orthorhombic SnCoCuSe$_4$ (Imma, no. 74), (001)-plane biaxial strain: +3% by GGA-PBEsol -> mean atomic volume 20.9 Å³ per atom
trigonal GaLaGe (P3m1, no. 156) by r²SCAN -> shear modulus G 50.0 GPa, elastic modulus 121 GPa, Poisson coefficient 0.21, crystallographic density D$_x$ 6.56 g/cm^3, bulk modulus under hydrostatic loading 68.7 GPa, A^U 0.82
Ca3Ag4Ga2 (C2/m) by r²SCAN -> ε′(633 nm) -11, imaginary part of the relative permittivity at 633 nm 16
cubic OsEr (Pm$\bar{3}$m, no. 221) by GGA-PBEsol -> mean atomic volume 18.5 Å³ per atom
galena (PbS), lithium substituting for lead (Li$_{Pb}$) by r2SCAN+rVV10 with HSE06 band edges -> acceptor ionization energy (0/−) 0.00 eV, trap depth E$_c$ − E$_t$ (0/−) 0.80 eV
monoclinic Bi$_2$CaLi$_4$ (C2/m, no. 12) by GGA-PBEsol -> photon energy at which the absorption coefficient reaches 10 μm⁻¹ 1.642 eV, reflectivity at 589 nm 49.69 %, n at 589 nm 4.699, optical constant k at λ = 589 nm 2.210, n at 193 nm 0.809, optical constant k at λ = 193 nm 1.738
tetragonal Ni$_2$UGe$_2$ (I4/mmm, no. 139), (100)-plane biaxial strain: +3% by HSE06 -> DOS near E$_F$ (about ±0.4 eV) 0.443 states/eV per atom, maximum local spin moment 2.078 Bohr magnetons
interface of β-Al$_{0.75}$Ga$_{1.25}$O$_3$ with β-AlGaO$_3$ grown on β-Ga$_2$O$_3$(010) by a dielectric-dependent hybrid with spin–orbit coupling -> electron barrier from β-Al$_{0.75}$Ga$_{1.25}$O$_3$ into β-AlGaO$_3$ 0.318 eV, calculated energy gap of β-Al$_{0.75}$Ga$_{1.25}$O$_3$ 5.78 eV, calculated energy gap of β-AlGaO$_3$ 6.12 eV
Rb2CaUTe4 (P2/m) by r2SCAN+rVV10 shifted to the HSE06 gap -> long-wavelength refractive index 2.34, ion-clamped dielectric constant 5.46, n at 589 nm 2.60, birefringence in the long-wavelength limit 0.170, birefringence (λ = 589 nm) 0.346, E$_{onset}$ (direct absorption, α = 1/μm) 2.14 eV
monoclinic ZnVO$_7$Se$_2$ (P2$_1$/c, no. 14) by r2SCAN+U and HSE06 -> largest ω$_{LO}$ among the polar modes 1016 cm^-1
rhombohedral YRbO$_2$ (R$\bar{3}$m, no. 166), magnesium substituting for yttrium (Mg$_{Y}$) by r2SCAN with HSE06 band edges -> E$_{ZPL}$ (electron capture, initial charge 0) 3.91 eV, relaxation energy E$_{rel}$ (electron capture, initial charge 0) 1.24 eV, average vibrational quantum for electron capture by a centre of charge 0 46 meV, lower bound on the Huang–Rhys factor S for electron capture in charge state 0 27.0, configuration-coordinate crossing-point barrier for electron capture by the 0 charge state 1.43 eV, peak emission energy E$_{em}$ for electron capture at charge 0 (if radiative) 2.66 eV
rhombohedral U$_3$LaRb$_4$Te$_8$ (R$\bar{3}$m, no. 166) by r2SCAN+rVV10 -> m$_h$* (ab plane) 0.67 m_e
amorphous Si87Al13 oxynitride with 87% N by r2SCAN+rVV10 (remark: a learned potential made the glass) -> optical dielectric constant 3.95, static relative permittivity 8.71
HfZr3 (P63/mmc) by r²SCAN -> bulk modulus 99 GPa
tetragonal ULi$_4$O$_5$ (I4/m, no. 87) by r²SCAN -> gravimetric heat capacity at constant volume (298 K) 0.571 J/g·K
tetragonal GaSr$_5$ (P4/mmm, no. 123) by GGA-PBEsol -> DOS near E$_F$ (about ±0.2 eV) 1.056 states/eV per atom, shear modulus (VRH average) 10.61 GPa, VRH Young's modulus 26.20 GPa, c$_{11}$ 36.42 GPa, c$_{12}$ 3.14 GPa, c$_{13}$ 10.78 GPa
L12 Rh$_3$Ti by r2SCAN-L -> mean atomic volume 14.2 Å³ per atom [expt.: volume 13.96 Å³/atom (diffraction)]
monoclinic Fe$_2$KCsS$_4$ (C2, no. 5) by r2SCAN+rVV10 shifted to the HSE06 gap -> calculated offset of the absorption onset above the band gap 0.22 eV, E$_{onset}$ (direct absorption, α = 10/μm) 3.03 eV, absorption coefficient at 589 nm from direct transitions 0.00 per μm, photovoltaic efficiency limit of a 0.5 μm film from direct optical transitions 7.9 %
rhombohedral ZnMg$_4$S$_3$Se$_2$ (R3m, no. 160) by PET-OMAD-S (machine-learned potential) -> wavenumber of the lowest-lying optical phonon at the Brillouin zone centre (negative if imaginary) 32.49 cm^-1
Hf3Co2Pd2As4 (Pm) by r²SCAN -> mean atoms-in-molecules (AIM) basin volume for Hf 13.6 Å3, mean atoms-in-molecules (AIM) basin volume for Co 12.5 Å3, mean atoms-in-molecules (AIM) basin volume for Pd 18.4 Å3, mean atoms-in-molecules (AIM) basin volume for As 20.4 Å3
orthorhombic In$_4$S$_3$ (Pnnm, no. 58) by DD-r2SCANH with spin-orbit coupling -> calculated band gap 1.29 eV
LaAsSe3 (Pnma) by r²SCAN -> calculated band gap 0.48 eV
Sc6S5 (C2/m) by r²SCAN (remark: −3.43 eV on another face) -> E$_{ads}$(OH) − E$_{ads}$(OOH) (r2SCAN) -3.804 eV
monoclinic FeSi$_2$O$_6$ (C2/c, no. 15) by r2SCAN+U -> shear modulus G 27 GPa, elastic modulus 66 GPa